Calculated properties

According to r²SCAN+rVV10, Cs2(HF2)Br (P4/mmm) has a volume per atom of 25.3 Å³ per atom.

According to DFT-r2SCAN, BaTeO3 (barium tellurite) (P21/m) has a volume per atom of 18.8 Å³ per atom. When BaTeO3 (P21/m) is measured, the volume is 18.76 Å³/atom (diffraction).

According to PET-MAD-S 1.6 (machine-learned potential), MgZnO2 (P4/mmm) (under biaxial strain of +2.4% in the (110) plane) has a volume per atom of 9.8 Å³ per atom.

At the DFT-HSE06 level, CuAlS2 (P3m1) shows a volume per atom of 16.6 Å³ per atom. Measurements on CuAlS2 (I-42d) find a volume of 18.57 Å³/atom (diffraction).